Simulation summary

* Bi2NiRuZr2 (I-42d), negative charge carriers (e⁻): r2SCAN + SOC (remark: The undoped crystal's own electrons and holes change the coefficient by 10 μV/K or more up to 10¹⁸ per cm³ at 600 K and up to 10¹⁹ at 900 K, and the second set's often at heavier doping and lower temperature too. Those values hang on the gap, and on giving electrons and holes the same relaxation time. HSE06 gives these bands a gap of 0.67 eV) S at carrier concentration 1e+18 cm⁻³ and T = 900 K -85 uV/K, S at carrier concentration 1e+19 cm⁻³ and T = 900 K -274 uV/K, S at carrier concentration 1e+20 cm⁻³ and T = 900 K -267 uV/K, S at carrier concentration 1e+21 cm⁻³ and T = 900 K -104 uV/K
* CsCl-type GdRh: revPBE atomic volume 21 Å³ per atom [measured: volume = 20.27 Å³/atom (diffraction)]
* F6MoNaTl2 (Fm-3m), biaxial ε_∥ = -1%, (111) plane: HSE06 atomic volume 16 Å³ per atom [measured: unstrained F6MoNaTl2 (Fm-3m): volume = 16.17 Å³/atom (diffraction)]
* (010) BeS2Zn surface (Cm), 7.2 Å thick: HSE06 calculated direct gap E_g,dir 4.501 eV
* CoKS3Ti (P21/m): r2SCAN shifted to the HSE06 gap calculated absorption onset relative to the band gap 0.12 eV, α at 589 nm (direct transitions only) 33 per μm, ideal solar cell efficiency for a 0.5 μm thick absorber with direct absorption only 26.4 %
* AlInN2 (Pm), Si_{N} center (site 3 of 8), 1-in-16 replacement: MS2 net spin magnetic moment per cell 1 Bohr magnetons, highest spin moment of any atom 0.196 Bohr magnetons
* Nb2Sn3S6Se4 (Cm): rev-vdW-DF2 (remark: doubtful: the gap is so narrow that the bands may be crossed or inverted) calculated energy gap 0.0 eV
* CaCdF2H2O2 (Pm): r2SCAN+D3(BJ) highest zone-center phonon frequency of the computed cell 3600 cm⁻¹, energy relative to the composition-weighted average of CaHOF and CdHOF in their Pmn21 forms 0.053 meV/atom
* amorphous Si89Zr11 oxynitride with 20% N: r2SCAN+rVV10 (remark: a learned potential made the glass) electronic dielectric constant 2.80, relative permittivity ε_r (static) 6.27
* (001) Au2Si2Th surface (I4/mmm), terminated by half a plane of Au over Si: r2SCAN outward relaxation of surface Au atoms relative to the slab center -0.51 Å
* Cr2O5Pb (P21/m): CHGNet 0.3.0 (machine-learned potential) (remark: not the ground state) atomic volume 14 Å³ per atom
* SrAgIn (Imm2), -1.5% biaxial strain in the (001) plane: HSE06 atomic volume 28 Å³ per atom
* Cr2NaO8Rb3 (P-3m1): r2SCAN average Bader charge of Rb 0.88 e, average Bader charge of Na 0.90 e, average Bader charge of Cr 2.16 e, average Bader charge of O -0.98 e
* Fe3Na7O8 (P-1): r2SCAN+U shear modulus μ 28.4 GPa, tensile modulus 73.4 GPa, Poisson's coefficient ν 0.29, D_calc 3.13 g/cc, inverse volume compressibility 57.9 GPa, A^U 0.59
* GeNi6Si (R-3m), 2:2 superlattice: r2SCAN ΔE_f -0.3 eV/atom
* Al6Nb2Ni3Rh (I4mm), P = 10 GPa: r2SCAN minimum optical phonon frequency ω_min at the Γ point (imaginary modes negative) 139.1 cm⁻¹
* AgF5Ge (C2/c): r2SCAN ε(0) 6
* Ba2CuInO3S (P4/nmm): r2SCAN 50th-percentile optical transition energy 6.805 eV
* film of hexagonal Cr2AlC (0001) on hexagonal Ba4Ta2O9 (0001): r2SCAN+rVV10 with HSE06 band edges (remark: this method failed a lab check: a barrier's change between two metals on one substrate) n-type SBH 4.77 eV, p-type SBH 0.83 eV
* Na2NiO2 (Cmc21): r2SCAN+U peak electromechanical coupling k² of the shear thickness mode 4.2 %, maximum e_31,f of a clamped film 0.39 C m⁻², (e_31,f²/ε)_max 2.7 GPa
* Sb3Ti2Zn (P-4m2): r2SCAN Drude plasma frequency 3.00 eV, Fermi velocity v_F (rms) 3.60 ×10⁵ m/s, ρ·λ 20.9 ×10⁻¹⁶ Ω m², minimum plasma energy ħω_p 1.82 eV, maximum plasma energy ħω_p 3.44 eV, resistivity–mean free path product along the best axis 16.3 ×10⁻¹⁶ Ω m²
* cubic RuSi (110) with a cubic Si (110) overlayer: r2SCAN+rVV10 with HSE06 band edges valence band lineup (Si measured from RuSi) -0.211 eV, conduction band lineup (Si measured from RuSi) 0.209 eV
* Cd4Se3Sn2Te3 (Cm): HSE06 calculated direct gap E_g,dir 1.418 eV, directionally averaged hole effective mass (harmonic mean) 0.540 mₑ
* Br8CaCsMn2 (P-3): HSE06 calculated band gap in one spin channel 5.59 eV
* Mg6SSe2Te3 (Pm): MACE-MPA-0 (machine-learned potential) Θ_D (elastic) 234.3 K
* BPbY3 (Pm-3m): r2SCAN atomic volume 26 Å³ per atom
* VN (I41md), (110) surface, 6.6 Å film: LDA surface electron affinity 3.6 eV
* AmIO (P4/nmm): r2SCAN+rVV10 Am phonon band center 96 cm⁻¹, O phonon band center 357 cm⁻¹, I phonon band center 79 cm⁻¹
* BaCuLaTe3 (Pnma): Boltzmann equation in r2SCAN+rVV10 wave-like tunneling fraction of the lattice thermal conductivity at room temperature from r2SCAN with van der Waals corrections 15.21 %, κ_L anisotropy (max/min) at room temperature from the r²SCAN phonon BTE 2.32, r2SCAN BTE phonon thermal conductivity κ_ph in the direction of poorest heat conduction at room temperature 0.76 W m⁻¹ K⁻¹, r2SCAN+vdW average phonon linewidth-to-frequency ratio at room temperature 3.1 %, mean κ_lat at room temperature obtained by solving the phonon Boltzmann equation with r2SCAN force constants 1.16 W m⁻¹ K⁻¹
* BaLa2Se4 (Cmcm): r2SCAN+rVV10 11 component of the elastic stiffness tensor in Voigt notation 94.2 GPa, 12 component of the elastic stiffness tensor in Voigt notation 37.2 GPa, 13 component of the elastic stiffness tensor in Voigt notation 30.9 GPa, 22 component of the elastic stiffness tensor in Voigt notation 74.0 GPa, 23 component of the elastic stiffness tensor in Voigt notation 42.5 GPa, 33 component of the elastic stiffness tensor in Voigt notation 68.7 GPa
* Mo6GaAl (Pm-3): r2SCAN absorption cross section per particle volume (C_abs/V) for a small sphere immersed in water, 400 to 700 nm 9.0 μm²/μm³, absorption cross section per particle volume (C_abs/V) for a small sphere immersed in water, 700 to 1350 nm 3.3 μm²/μm³
* P42/mnm RuO2(100) on Fm-3m PbPo(100): r2SCAN+rVV10 (remark: this method failed a lab check: work of separation) W_sep 0.858 J/m2